DFT-r2SCAN predicts that BaZnAsF (space group P4/nmm) has a phonon cutoff frequency of 353 cm-1, a frequency of the uppermost LO branch as q → 0 of 353 cm-1, an average phonon frequency ⟨ω⟩ of 149 cm-1, a Θ<sub>D</sub> from the first moment of the phonon DOS of 286 K, a maximum phonon gap width Δω<sub>max</sub> of 0 cm-1 and a zero-point vibrational energy of 27.8 meV atom⁻¹. Measurements on BaZnAsF (P4/nmm) find a Debye temperature of 292 K (polycrystal, calorimetric, T^3 term of the low-temperature specific heat). DFT-r2SCAN gives monoclinic TiSn(PO<sub>4</sub>)<sub>2</sub> (space group P2<sub>1</sub>/m) a phonon cutoff frequency of 1278 cm-1, a frequency of the uppermost LO branch as q → 0 of 1278 cm-1, an average phonon frequency ⟨ω⟩ of 478 cm-1, a Θ<sub>D</sub> from the first moment of the phonon DOS of 918 K, a maximum phonon gap width Δω<sub>max</sub> of 196 cm-1 and a zero-point vibrational energy of 89.0 meV atom⁻¹. DFT-r2SCAN predicts that monoclinic La<sub>2</sub>AgS<sub>4</sub> (space group P2<sub>1</sub>/c) has a phonon cutoff frequency of 485 cm-1, an average phonon frequency ⟨ω⟩ of 168 cm-1, a Θ<sub>D</sub> from the first moment of the phonon DOS of 322 K, a maximum phonon gap width Δω<sub>max</sub> of 185 cm-1, a zero-point vibrational energy of 31.2 meV atom⁻¹ and a constant-volume specific heat capacity at 298 K of 0.317 J/(g K). DFT-r2SCAN predicts that tetragonal Co<sub>8</sub>Ir (space group I4/mmm) has a phonon cutoff frequency of 288 cm-1, an average phonon frequency ⟨ω⟩ of 195 cm-1, a Θ<sub>D</sub> from the first moment of the phonon DOS of 374 K, a maximum phonon gap width Δω<sub>max</sub> of 0 cm-1, a zero-point vibrational energy of 36.3 meV atom⁻¹ and a constant-volume specific heat capacity at 298 K of 0.313 J/(g K). DFT-r2SCAN predicts that orthorhombic HfSnO<sub>4</sub> (space group Cmmm) has a phonon cutoff frequency of 779 cm-1, an average phonon frequency ⟨ω⟩ of 366 cm-1, a Θ<sub>D</sub> from the first moment of the phonon DOS of 703 K, a maximum phonon gap width Δω<sub>max</sub> of 0 cm-1, a zero-point vibrational energy of 68.1 meV atom⁻¹ and a constant-volume specific heat capacity at 298 K of 0.313 J/(g K). DFT-r2SCAN gives La6SnO12 (space group P-1) (remark: has imaginary modes; may be too low, without LO-TO splitting) a phonon cutoff frequency of 561 cm-1. DFT-r2SCAN predicts that tetragonal MgTiRh<sub>4</sub>Zn<sub>2</sub> (space group P4/mmm) has a phonon cutoff frequency of 329 cm-1, an average phonon frequency ⟨ω⟩ of 186 cm-1, a Θ<sub>D</sub> from the first moment of the phonon DOS of 356 K, a maximum phonon gap width Δω<sub>max</sub> of 42 cm-1, a zero-point vibrational energy of 34.5 meV atom⁻¹ and a constant-volume specific heat capacity at 298 K of 0.302 J/(g K). r2SCAN+U+rVV10 gives hexagonal potassium nonachlorodimolybdate(III) (space group P6<sub>3</sub>/m) a phonon cutoff frequency of 351 cm-1.